{"compound": "LiNSr", "space_group": "No. 131", "method": "r2SCAN + spin-orbit coupling", "remark": "The undoped crystal's own electrons and holes change the coefficient by 10 μV/K or more up to 10¹⁸ per cm³ at 600 K and up to 10¹⁹ at 900 K, and the second set's often at heavier doping and lower temperature too. Those values, of which some even have their sign reversed, hang on the gap, and on giving electrons and holes the same relaxation time. r2SCAN usually makes a gap too narrow. HSE06 gives these bands a gap of 1.14 eV", "undoped conductivity over relaxation time (600 K) [×10¹⁸ per Ω m s]": 0.012, "undoped conductivity over relaxation time (900 K) [×10¹⁸ per Ω m s]": 0.17}
{"compound": "AsRhTi", "space_group": "No. 62", "method": "r2SCAN", "interband ε2 (3 eV)": 15, "interband ε2 (5 eV)": 7.8}
{"compound": "BaSrTi2OSe2F2", "space_group": "I4mm", "method": "r2SCAN", "magnetic moment [μB/atom]": 0.00}
{"compound": "Br3Cs3MoO3", "space_group": "No. 146", "method": "PET-MAD-S 1.6+D3(BJ) (machine-learned potential)", "remark": "without LO-TO splitting", "highest zone-center phonon [cm-1]": 913}
{"compound": "CaLa2NbO6", "space_group": "No. 148", "method": "r2SCAN", "quadrupole coupling size (La) [MHz]": 90.0, "highest NQR line (La) [MHz]": 19.3, "field gradient Vzz (Nb) [×10²¹ V/m²]": -8.52, "field gradient's asymmetry (Nb)": 0.00, "quadrupole coupling size (Nb) [MHz]": 65.9, "highest NQR line (Nb) [MHz]": 11.0}
{"compound": "gadolinium hexaboride (GdB6)", "space_group": "No. 221", "measured": "Young's modulus = 209 GPa (polycrystal, 96.7% dense), C11 = 467 GPa (single crystal, 200 K, ultrasonic), C12 = 51 GPa (single crystal, 200 K, ultrasonic)", "method": "r2SCAN0", "isotropic shear modulus [GPa]": 109, "isotropic Young's modulus [GPa]": 273, "isotropic Poisson's ratio": 0.256, "elastic constant C11 [GPa]": 503, "elastic constant C12 [GPa]": 27.9, "elastic constant C13 [GPa]": 27.9}
{"compound": "F8Li2PuYb", "space_group": "No. 82", "method": "r2SCAN", "nearest neighbours (Li–F) [Å]": 1.90, "nearest neighbours (Yb–F) [Å]": 2.27, "nearest neighbours (Pu–F) [Å]": 2.32}
{"compound": "MgS2Sc(11-20)", "space_group": "No. 166", "system": "10.8 Å thick film", "method": "HSEsol", "work function [eV]": 3.15}
{"compound": "Ge3Se5F2", "space_group": "I-4", "system": "(001) surface", "method": "HSE06, as a correction to r2SCAN+rVV10", "surface ionisation energy by HSE06 at the most stable face [eV]": 7.70, "surface electron affinity by HSE06 [eV]": 5.33}
{"compound": "CrRu3", "space_group": "No. 25", "method": "r2SCAN", "states at the Fermi level [per eV per atom]": 0.89}
{"compound": "HfLaN4Y2", "space_group": "No. 10", "method": "r2SCAN", "quadrupole coupling size (Hf) [MHz]": 1032, "highest NQR line (Hf) [MHz]": 219}
{"compound": "AsAuO4", "space_group": "No. 15", "system": "Au-site vacancy (V_Au)", "method": "r2SCAN with HSE06 band edges", "unpaired electrons (charge +1)": 0.00, "unpaired electrons (charge -1)": 0.00, "unpaired electrons (charge -2)": 1, "unpaired electrons (charge -3)": 0.00}
{"compound": "B5Nd2", "space_group": "No. 15", "method": "r2SCAN", "net moment without 4f moments [μB per formula unit]": 0.20, "magnetisation without 4f moments [T]": 0.025, "spin polarisation at Fermi level percent without 4f moments": 22}
{"compound": "CuAu-ordered copper aluminum selenide", "measured": "CuAlSe2 (I-42d): electronic permittivity = 6.3 (298 K, from refractive index squared); CuAlSe2 (chalcopyrite, I-42d): refractive index = 2.6", "method": "r2SCAN+rVV10 shifted to the HSE06 gap", "refractive index at long wavelengths": 2.51, "electronic permittivity": 6.29, "refractive index at 589 nm": 2.68, "birefringence at long wavelengths": 0.045, "birefringence at 589 nm": 0.086, "onset of direct absorption at 1 per μm [eV]": 2.28}
{"compound": "Se3TaV", "space_group": "No. 12", "method": "r2SCAN+rVV10", "elastic constant (C44) [GPa]": 59.9, "elastic constant (C55) [GPa]": 5.8, "elastic constant (C66) [GPa]": 13.7, "elastic constant (C15) [GPa]": 2.2, "elastic constant (C25) [GPa]": 2.2, "elastic constant (C35) [GPa]": -2.2}
{"compound": "C14H24Si2", "space_group": "No. 12", "measured": "volume = 10.27 Å³/atom (173 K, diffraction)", "method": "r2SCAN+rVV10", "volume [Å³/atom]": 9.5}